First-principles data

DFT-r2SCAN predicts that trigonal barium lanthanum titanium oxide BaLa4Ti4O15 (space group #158) has a calculated lowest direct bandgap of 3.42 eV. As measured, BaLa4Ti4O15 (P-3c1) has a band gap of 3.85 eV (powder, diffuse reflectance onset). DFT-r2SCAN gives tetragonal Ti5Mn4Co intermetallic (space group #123) a magnetisation μ0M of 0.20 T and a spin polarisation at the Fermi level of -74 %. DFT-r2SCAN predicts that tetragonal Ti2Ag2Al intermetallic (space group #139) has a density ρ of 6.72 g cm⁻³, a ΔE vs. competing phases of 40 meV per atom, a cohesive energy Ec of 3.91 eV atom⁻¹ and an electronic density of states at the Fermi level N(EF) of 0.63 per eV per atom. r2SCAN with HSE06 band edges gives interstitial H in Cs2SO4 (space group Pnma) a (+1/−1) charge transition level above the VBM of 4.04 eV and a (+1/−1) charge transition level below the CBM of 2.98 eV. N12-SX gives tetragonal Al2Ga2NAs3 (space group #115) a threshold energy for strong absorption (10 per micrometer) of 2.331 eV, a reflectivity R(λ = 589 nm) of 29.54 %, an index of refraction n for 589 nm light of 3.359, a k (589 nm) of 0.264, an index of refraction n for 193 nm light of 2.145 and a k (193 nm) of 3.006. r2SCAN+SOC predicts that C6H11Cl13N2Zn6 (space group C2) has a VB spin splitting of 0.00 meV and an energy separation of the spin-split conduction bands of 0.00 meV. r2SCAN+U gives orthorhombic sodium chromium hafnium oxide NaCrHfO4 (space group #74) a total magnetic moment per atom of 0.00 μB per atom. r2SCAN+rVV10 predicts that hexagonal AuLa3GeSe7 (space group #173) has a ΔE_hull of 0.0 meV per atom, a cohesive energy Ec of 4.91 eV atom⁻¹, a density ρ of 6.62 g cm⁻³ and a formation enthalpy with spin-orbit coupling of -1.620 eV atom⁻¹. DFT-r2SCAN gives DyFe6Sn6 (space group Cmcm) (remark: 4f levels left out) a calculated band-gap energy of 0.00 eV. r2SCAN with HSE06 band edges gives the H_{i} defect in tetragonal MgGeN2 (magnesium germanium nitride) (space group #122) a (+1/−1) charge transition level above the VBM of 3.11 eV and a (+1/−1) charge transition level below the CBM of 0.85 eV. DFT-r2SCAN predicts that orthorhombic calcium cadmium phosphide Ca2CdP2 (space group #36) has a density ρ of 3.56 g cm⁻³, a ΔE vs. competing phases of -49 meV per atom and a cohesive energy Ec of 3.49 eV atom⁻¹. DFT-r2SCAN gives La2EuS4 (space group I-42d) (at 300 K) a size of cubic forces relative to harmonic forces in per cent for classical thermal motion of 16, a four-phonon share of heat-carrying phonon scattering in per cent of 4 and an off-diagonal contribution to lattice thermal conductivity in percent of 9.